First-principles data

Co6Fe5Mn [Immm, orthorhombic] was studied in r2SCAN, where its elastic constant C44 equals 154 GPa, its elastic constant C55 equals 90.4 GPa and its elastic constant C66 equals 153 GPa. Pd3Ti2 [C2/m, monoclinic] was studied in r2SCAN, where its elastic constant C46 equals 8.3 GPa. Al2Mo3W3 [R32, rhombohedral] was studied in r2SCAN, where its elastic constant C11 equals 431 GPa, its elastic constant C12 equals 151 GPa, its elastic constant C13 equals 171 GPa, its elastic constant C33 equals 411 GPa, its elastic constant C44 equals 160 GPa and its elastic constant C14 equals 27.7 GPa. Within r2SCAN, Cu2RhF6 [Pnnm] is found to have an elastic constant C11 of 40.9 GPa, an elastic constant C12 of 28.3 GPa, an elastic constant C13 of 51.4 GPa, an elastic constant C22 of 87.5 GPa, an elastic constant C23 of 49.1 GPa and an elastic constant C33 of 137 GPa. Within r2SCAN, PdCa2Ge2 [C2/m, monoclinic] is found to have an elastic constant C44 of 42.2 GPa, an elastic constant C55 of 41.1 GPa, an elastic constant C66 of 40.3 GPa, an elastic constant C15 of -4.7 GPa, an elastic constant C25 of 9.5 GPa and an elastic constant C35 of 2.6 GPa. Within r2SCAN, HfGaTe [P4/nmm, tetragonal] is found to have an elastic constant C11 of 163 GPa, an elastic constant C12 of 81.5 GPa, an elastic constant C13 of 59.3 GPa, an elastic constant C33 of 121 GPa, an elastic constant C44 of 67.2 GPa and an elastic constant C66 of 96.2 GPa. AuCu3-type lanthanum tristannide was studied in r2SCAN, where its elastic constant C11 equals 79.2 GPa, its elastic constant C12 equals 49.3 GPa and its elastic constant C44 equals 33.9 GPa. In experiments on LaSn3 (Pm-3m), the C11 is 70.5 GPa (295 K, inelastic neutron scattering), the C12 is 42 GPa (295 K, inelastic neutron scattering) and the C44 is 33.5 GPa (295 K, inelastic neutron scattering). TiPd5 [Cmmm] was studied in r2SCAN, where its elastic constant C11 equals 243 GPa, its elastic constant C12 equals 161 GPa, its elastic constant C13 equals 160 GPa, its elastic constant C22 equals 246 GPa, its elastic constant C23 equals 159 GPa and its elastic constant C33 equals 245 GPa. La5Sb4P [I4/mmm, tetragonal] was studied in r²SCAN+rVV10, where its elastic constant C11 equals 103 GPa, its elastic constant C12 equals 56.7 GPa, its elastic constant C13 equals 17.7 GPa, its elastic constant C33 equals 146 GPa, its elastic constant C44 equals 23.2 GPa and its elastic constant C66 equals 63.6 GPa. RhYSr2O6 [P21/c, monoclinic] was studied in r2SCAN, where its elastic constant C11 equals 215 GPa, its elastic constant C12 equals 127 GPa, its elastic constant C13 equals 109 GPa, its elastic constant C22 equals 216 GPa, its elastic constant C23 equals 90.0 GPa and its elastic constant C33 equals 249 GPa. BaAl2Se4 [Cccm] was studied in r²SCAN+rVV10, where its elastic constant C11 equals 88.3 GPa, its elastic constant C12 equals 19.2 GPa, its elastic constant C13 equals 18.5 GPa, its elastic constant C22 equals 51.2 GPa, its elastic constant C23 equals 20.3 GPa and its elastic constant C33 equals 51.5 GPa. Within r2SCAN, Au6LaSi2 [P4/mmm, tetragonal] is found to have an elastic constant C11 of 161 GPa, an elastic constant C12 of 76.1 GPa, an elastic constant C13 of 125 GPa, an elastic constant C33 of 155 GPa, an elastic constant C44 of 38.4 GPa and an elastic constant C66 of 16.2 GPa. ZnSnSbP [Cc] was studied in r²SCAN+rVV10, where its elastic constant C46 equals -0.6 GPa. WYO4Br [P-1, triclinic] was studied in r2SCAN, where its elastic constant C44 equals 14.0 GPa, its elastic constant C55 equals 26.4 GPa, its elastic constant C66 equals 16.6 GPa, its elastic constant C14 equals -2.1 GPa, its elastic constant C15 equals 5.2 GPa and its elastic constant C16 equals 4.7 GPa. Within r2SCAN, scheelite zirconium orthogermanate is found to have an elastic constant C11 of 421 GPa, an elastic constant C12 of 179 GPa, an elastic constant C13 of 140 GPa, an elastic constant C33 of 320 GPa, an elastic constant C44 of 79.4 GPa and an elastic constant C66 of 108 GPa. Pd2SrBa [Amm2, orthorhombic] was studied in r2SCAN, where its elastic constant C11 equals 58.8 GPa, its elastic constant C12 equals 27.6 GPa, its elastic constant C13 equals 31.3 GPa, its elastic constant C22 equals 59.4 GPa, its elastic constant C23 equals 25.4 GPa and its elastic constant C33 equals 51.6 GPa. Within r2SCAN, Ba3Ca2 [Cmcm] is found to have an elastic constant C44 of 6.3 GPa, an elastic constant C55 of 6.6 GPa and an elastic constant C66 of 7.0 GPa. Sn2Fe3Ge [P6/mmm, hexagonal] was studied in r2SCAN, where its elastic constant C11 equals 190 GPa, its elastic constant C12 equals 90.3 GPa, its elastic constant C13 equals 42.1 GPa, its elastic constant C33 equals 197 GPa and its elastic constant C44 equals 46.9 GPa. Within r2SCAN, FeGa5 [I4/mcm] is found to have an elastic constant C11 of 145 GPa, an elastic constant C12 of 40.2 GPa, an elastic constant C13 of 50.6 GPa, an elastic constant C33 of 172 GPa, an elastic constant C44 of 30.3 GPa and an elastic constant C66 of 51.4 GPa. Within r²SCAN+rVV10, La2Te2S [Ibam] is found to have an elastic constant C44 of 15.5 GPa, an elastic constant C55 of 24.1 GPa and an elastic constant C66 of 11.3 GPa. Within r2SCAN, NbNi12Ga3 [P4/mmm] is found to have an elastic constant C11 of 298 GPa, an elastic constant C12 of 163 GPa, an elastic constant C13 of 172 GPa, an elastic constant C33 of 281 GPa, an elastic constant C44 of 134 GPa and an elastic constant C66 of 127 GPa. La4RhIrTe2 [P2/m] was studied in r²SCAN+rVV10, where its elastic constant C11 equals 106 GPa, its elastic constant C12 equals 45.2 GPa, its elastic constant C13 equals 50.3 GPa, its elastic constant C22 equals 106 GPa, its elastic constant C23 equals 50.3 GPa and its elastic constant C33 equals 108 GPa. Within r2SCAN, PtNiY2 [Pmc21, orthorhombic] is found to have an elastic constant C44 of 32.6 GPa, an elastic constant C55 of 33.6 GPa and an elastic constant C66 of 41.2 GPa. Within r2SCAN, Ba2Au4Zn3Ge [P-4m2] is found to have an elastic constant C11 of 108 GPa, an elastic constant C12 of 37.9 GPa, an elastic constant C13 of 57.8 GPa, an elastic constant C33 of 95.6 GPa, an elastic constant C44 of 23.4 GPa and an elastic constant C66 of 8.4 GPa.